compound; symmetry; case; experiment; method; result
HfSeTe; No. 12; -1.5% biaxial strain in the (100) plane; -; r²SCAN+D3(BJ); "a 14.54 angstrom; unit cell dimension b 3.813 angstrom; cell length c 6.581 angstrom; density 7.711 g/cm³; mean distance to the closest neighbouring atom 2.724 angstrom; shortest bond length from Te to its first coordination sphere 2.876 angstrom"
ordered TlCd₀.₅Zn₀.₅F₃; No. 123; -; -; r²SCAN; "a 4.300 angstrom; cell length c 8.456 angstrom; density 7.441 g/cm³; mean distance to the closest neighbouring atom 2.245 angstrom; shortest bond length from F to its first coordination sphere 1.943 angstrom; distance from F to its farthest first-shell neighbor 2.150 angstrom"
CoFe₂Ge; No. 216; Bi_Co, 1 in 8; -; PBEsol; "a 5.736 angstrom; mean dopant–neighbour distance over the 8 closest atoms 2.665 angstrom; ΔV_atom/V_atom 5.637 %"
Ag₃AuIn; No. 160; Pb_In, 1 in 7; -; r²SCAN; "a 3.048 angstrom; cell length c 35.09 angstrom; mean dopant–neighbour distance over the 12 closest atoms 3.080 angstrom; ΔV_atom/V_atom 1.218 %"
Na2CaGeBr6; R3; Se substituting for Br (site 1 of 2), 1 in 18; -; HSE06; "a 7.337 angstrom; cell length c 19.67 angstrom; mean dopant–neighbour distance over the 4 closest atoms 2.813 angstrom; ΔV_atom/V_atom -0.667 %"
As₂In₇P₂Sb₃; No. 160; +1.2% uniaxial strain along [0001]; -; r²SCAN; "a 4.403 angstrom; cell length c 76.77 angstrom; density 5.337 g/cm³; mean distance to the closest neighbouring atom 2.667 angstrom; shortest bond length from P to its first coordination sphere 2.573 angstrom; distance from P to its farthest first-shell neighbor 2.656 angstrom"
BLiO₃Sr; No. 14; -; a = 6.476, b = 6.684 Å (diffraction, on the paper's own axes); PBEsol; "a 6.498 angstrom; unit cell dimension b 6.645 angstrom; cell length c 7.724 angstrom; lattice angle β 123.30 degrees"
Pt₂Se₃Te₃W; No. 8; at 4 GPa; -; r²SCAN+rVV10; "a 19.87 angstrom; unit cell dimension b 3.689 angstrom; cell length c 5.429 angstrom; density 9.960 g/cm³; mean distance to the closest neighbouring atom 2.558 angstrom"
Ti4InSnC2; P-6m2; Zn substituting for In, 1 in 4; -; r²SCAN; "a 3.138 angstrom; cell length c 13.88 angstrom; mean dopant–neighbour distance over the 12 closest atoms 3.055 angstrom; ΔV_atom/V_atom -1.014 %"
NbMo3Se6Te2; P3m1; +0.8% biaxial strain in the (0001) plane; -; r²SCAN+D3(BJ); "a 3.425 angstrom; cell length c 26.30 angstrom; density 6.895 g/cm³; mean distance to the closest neighbouring atom 2.585 angstrom; shortest bond length from Mo to its first coordination sphere 2.540 angstrom; distance from Mo to its farthest first-shell neighbor 2.711 angstrom"
GaI₄NaRb₂; No. 10; at 4 GPa; -; r²SCAN; "a 7.923 angstrom; unit cell dimension b 4.521 angstrom; cell length c 8.276 angstrom; density 4.547 g/cm³; mean distance to the closest neighbouring atom 3.196 angstrom; shortest bond length from I to its first coordination sphere 3.105 angstrom"
lillianite (Bi₂Pb₃S₆); -; -; a = 4.09, b = 13.58, c = 20.51 Å (diffraction, on the paper's own axes); optB86b-vdW; "a 4.096 angstrom; unit cell dimension b 13.455 angstrom; cell length c 20.709 angstrom"
AlBaFGe; No. 129; -; -; r²SCAN; "a 4.234 angstrom; cell length c 9.859 angstrom"
orthorhombic PdSe2; Pbca; -; a = 5.741, b = 5.866, c = 7.691 Å (powder, on the paper's own axes); AM05; "a 5.720 angstrom; unit cell dimension b 5.861 angstrom; cell length c 8.058 angstrom"
HgZnS2; Pmn21; -; -; r²SCAN; "a 3.959 angstrom; unit cell dimension b 8.033 angstrom; cell length c 5.658 angstrom; density 6.093 g/cm³; mean distance to the closest neighbouring atom 2.384 angstrom"
antifluorite Mg₂Pb; -; -; a = 6.836 Å (antifluorite, 298 K); PBE; a 6.921 angstrom
Pb₃S₂Se; No. 71; -; -; PBEsol; "a 4.213 angstrom; unit cell dimension b 5.968 angstrom; cell length c 12.65 angstrom; density 7.987 g/cm³; mean distance to the closest neighbouring atom 2.951 angstrom"
Cu₃SbTe₄; No. 121; Zn_Cu (site 2 of 2), 1 in 12; -; r²SCAN; "a 6.100 angstrom; cell length c 12.14 angstrom; mean dopant–neighbour distance over the 4 closest atoms 2.655 angstrom; ΔV_atom/V_atom 1.161 %"
A15 Mo₃Sn; No. 223; Mn_Mo, 1 in 24; -; r²SCAN; "a 5.091 angstrom; mean dopant–neighbour distance over the 14 closest atoms 2.958 angstrom; ΔV_atom/V_atom -0.141 %"
AlAs₂B₃P₂; No. 156; +2% biaxial strain in the (0001) plane; -; r²SCAN; "a 3.473 angstrom; cell length c 11.61 angstrom; density 3.712 g/cm³; mean distance to the closest neighbouring atom 2.068 angstrom; shortest bond length from B to its first coordination sphere 1.985 angstrom; distance from B to its farthest first-shell neighbor 2.126 angstrom"
AuCuSn₈; No. 21; +0.8% biaxial strain in the (010) plane; -; r²SCAN; "a 6.460 angstrom; unit cell dimension b 11.84 angstrom; cell length c 6.486 angstrom; density 8.102 g/cm³; mean distance to the closest neighbouring atom 2.797 angstrom; shortest bond length from Au to its first coordination sphere 2.898 angstrom"
C15 Cr₂Zr; -; Y_Zr, 1 in 8; -; r²SCAN; "a 7.119 angstrom; mean dopant–neighbour distance over the 16 closest atoms 3.009 angstrom; ΔV_atom/V_atom 1.161 %"
scheelite F₄GdLi; -; -; -; revPBE; "a 5.356 angstrom; cell length c 11.170 angstrom"
NiPtSr₆; No. 163; -; -; r²SCAN; "a 7.376 angstrom; cell length c 14.22 angstrom"